First-principles data

Ni3Si4 (C2/m) (+2.4% equibiaxial strain in (010)) was studied in r2SCAN, where its cell length a equals 11.03 Å, its b equals 3.533 Å, its unit-cell parameter c equals 4.744 Å, its ρ equals 5.345 g/cc, its ⟨dNN⟩ equals 2.328 Å and its minimum first-shell distance around Ni equals 2.310 Å.
Within r2SCAN, the Ni_Pt defect in Pt6Ga8Ge (R-3) (1-in-12 replacement) is found to have a cell length a of 7.326 Å, a unit-cell parameter c of 15.76 Å, an average distance from the impurity site to the 11 nearest atoms of 2.651 Å and an atomic volume change ΔΩ/Ω0 of -1.354 %.
Within r2SCAN, HfCoNiGa (F-43m) is found to have a cell length a of 6.043 Å, a ρ of 11.01 g/cc, a ⟨dNN⟩ of 2.617 Å and a minimum interatomic distance of 2.617 Å.
The Hg_Cd defect (site 5 of 5) in Cd5Zn3S6Te2 (R3m) (1-in-15 replacement) was studied in r2SCAN, where its cell length a equals 4.121 Å, its unit-cell parameter c equals 82.57 Å, its average distance from the impurity site to the 4 nearest atoms equals 2.568 Å and its atomic volume change ΔΩ/Ω0 equals 0.085 %.
Within HSE06+D3, A15 Mo3Si is found to have a cell length a of 4.796 Å. In the lab, it shows a = 4.89 Å.
Within PBEsol, CsKZn2As2 (P-3m1) is found to have a cell length a of 4.213 Å, a unit-cell parameter c of 10.87 Å, a ρ of 4.498 g/cc and a ⟨dNN⟩ of 2.835 Å.
Within r2SCAN, Sc4Pd2Al (R-3m) is found to have a cell length a of 4.672 Å, a unit-cell parameter c of 22.28 Å, a ρ of 4.963 g/cc, a ⟨dNN⟩ of 2.794 Å and a minimum interatomic distance of 2.749 Å.
Within r2SCAN, TiNb2Mo3 (Cmm2) is found to have a cell length a of 3.194 Å, a b of 4.541 Å, a unit-cell parameter c of 13.66 Å, a ρ of 8.738 g/cc, a ⟨dNN⟩ of 2.726 Å and a minimum first-shell distance around Mo of 2.694 Å.
MgLa2YN (P4/mmm) was studied in r2SCAN, where its cell length a equals 5.242 Å and its unit-cell parameter c equals 4.788 Å.
SnGe3Si6 (Imm2) was studied in r2SCAN, where its cell length a equals 3.967 Å, its b equals 3.967 Å and its unit-cell parameter c equals 28.14 Å.
V2O5 (Cc) was studied in PBEsol, where its cell length a equals 7.405 Å, its b equals 7.485 Å, its unit-cell parameter c equals 8.961 Å, its ρ equals 2.433 g/cc, its ⟨dNN⟩ equals 1.663 Å and its β (conventional cell) equals 91.18 deg. Measurements on V2O5 (Pmmn) find a density of 3.36 g/cm³ (293 K).
Within r2SCAN, Ge substituting for Bi in CsLi2BiBr6 (R-3) (1 in 4) is found to have a cell length a of 6.953 Å, a unit-cell parameter c of 26.23 Å, an average distance from the impurity site to the 6 nearest atoms of 2.654 Å and an atomic volume change ΔΩ/Ω0 of -1.992 %.
Within r2SCAN, the Fe_Al defect (next to 6 Al and 6 Nb) in Nb3Al5 (P4/mmm) (1-in-20 replacement) is found to have a cell length a of 3.942 Å, a unit-cell parameter c of 8.319 Å, an average distance from the impurity site to the 12 nearest atoms of 2.804 Å and an atomic volume change ΔΩ/Ω0 of -0.543 %.
The Al_In defect in Ca2Au3InGa4 (P-4m2) (1-in-4 replacement) was studied in r2SCAN, where its cell length a equals 4.286 Å, its unit-cell parameter c equals 11.19 Å, its average distance from the impurity site to the 8 nearest atoms equals 2.785 Å and its atomic volume change ΔΩ/Ω0 equals -1.066 %.
Dy3Ga5O12 (Ia-3d) was studied in r²SCAN+D4, where its cell length a equals 12.235 Å. In the lab, it shows a = 12.307 Å (garnet, 298 K).
Sc2Co (I4/mcm) was studied in PBEsol, where its cell length a equals 6.214 Å. Experimentally, it has a = 6.374, c = 5.616 Å (CuAl2 type).